Simulation summary

[DD-r2SCANH] cubic perovskite KO3Ta, +1% uniaxial strain along [111]: computed lowest direct band-gap energy E_dir = 4.805 eV [experimental value: unstrained KO3Ta (Pm-3m): smallest direct gap 4.15 eV (295 K, spectroscopic ellipsometry)]
[HSE06] InPSi (space group R3m): computed lowest direct band-gap energy E_dir = 1.532 eV